First-principles data

According to r²SCAN, of the electrons alone, at long wavelengths, trigonal Cs2F6Sn (P-3m1) has a real part of the refractive index of 1.485 and a n_max − n_min of 0.020.
At the r²SCAN+rVV10 level, tetragonal AsPaTe (P4/nmm) shows a theoretical density of 9.38 g/cm^3, an energy relative to competing phases of 37 meV per atom, a cohesive energy Ec of 5.17 eV/atom and a density of states at the Fermi level of 0.73 per eV per atom.
At the r²SCAN level, Cs2NaSb (F-43m) shows an average volume per atom of 41.1 Å^3/atom.
According to r²SCAN, orthorhombic BaCdPt (Pnma) has a magnetic moment per atom of 0.00 μB per atom.
Measurements on CdAl2S4 (I-4) find a highest zone-centre phonon of 449 cm⁻¹ (single crystal, Raman scattering). At the r²SCAN level, defect chalcopyrite CdAl2S4 (I-4) (remark: without LO-TO splitting) shows a highest phonon wavenumber at q = 0 (without LO–TO splitting) of 449 1/cm.
According to r²SCAN+rVV10, orthorhombic AsNaZn (Pnma) has a formation energy from the elements of -0.53 eV/atom.
As measured, CaO4S (orthorhombic, Cmcm) has a density of 2.96 g/cm³ (298 K). At the HSE level, tetragonal CaO4S (I41/a) shows a calculated lowest direct bandgap of 8.31 eV, a theoretical density of 3.26 g/cm^3 and an energy relative to competing phases of 66 meV per atom.
According to r²SCAN+rVV10, alpha-CuI2O6 has a magnetic moment per atom of 0.00 μB per atom.
According to HSE, Ca2Ge3O8 (C2/m) has a calculated lowest direct bandgap of 5.41 eV and a theoretical density of 4.68 g/cm^3.
According to r²SCAN+rVV10, rhombohedral BiCl6NaRb2 (R-3) has an average volume per atom of 29.9 Å^3/atom.
According to PET-OMAD-S (machine-learned potential), rhombohedral ordered Hg0.5Zn0.5Se (R3m) has a formation energy from the elements of -0.41 eV/atom.
According to r²SCAN, orthorhombic AsNiSc2 (Amm2) has a theoretical density of 5.25 g/cm^3, an energy relative to competing phases of 38 meV per atom and a density of states at the Fermi level of 0.44 per eV per atom.
According to r²SCAN, tetragonal S4V5 (I4/m) has a B0 of 136 GPa.
At the r²SCAN+rVV10 level, tetragonal Cs2F4Hg (I4/mmm) shows a magnetic moment per atom of 0.00 μB per atom.
According to LDA, LiTlSe (P4/nmm) has an average volume per atom of 22.0 Å^3/atom.
According to r²SCAN+rVV10, tetragonal CrGeO4 (I41md) has a magnetic moment per atom of 0.33 μB per atom.
According to r²SCAN, cubic BeRu2Sc (Fm-3m) has a theoretical density of 7.88 g/cm^3, a cohesive energy Ec of 5.26 eV/atom and a density of states at the Fermi level of 0.69 per eV per atom.
At the r²SCAN+rVV10 level, orthorhombic AuLuSe2 (Pnma) shows a theoretical density of 8.89 g/cm^3, an energy relative to competing phases of 78 meV per atom and a cohesive energy Ec of 4.71 eV/atom.
At the Boltzmann equation in PET-OMAD (on a structure that the potential relaxed and DFT didn't) level, cubic CaNaP (F-43m) (temperature: 300) shows a phonon mean-free-path at a normalised accumulated thermal conductivity of 0.5 at 300 K (Peierls–Boltzmann equation, ML interatomic potential) of 24.6 nm.
At the r²SCAN level, tetragonal H2Hf2Ni (I4/mmm) shows a formation energy from the elements of -0.46 eV/atom.
According to r²SCAN+rVV10, ZrTaTe6 (P21/m) has an average volume per atom of 28.3 Å^3/atom.
Experiment gives unstrained GeO2 (rutile type, P42/mnm) a bulk modulus of 250 GPa. At the GGA-PBEsol level, rutile GeO2 (biaxially strained by +3% in the (100) plane) shows a B0 of 200 GPa.
At the r²SCAN+rVV10 level, monoclinic K3O4Ta (C2/m) shows a magnetic moment per atom of 0.00 μB per atom.
At the rigid-ion Morse (force field) level, Li2O (Fm-3m) (-3% biaxial strain in the (001) plane) shows a strain energy of 8.200 meV per atom and a mean biaxial stress (tension positive) of -5.430 GPa.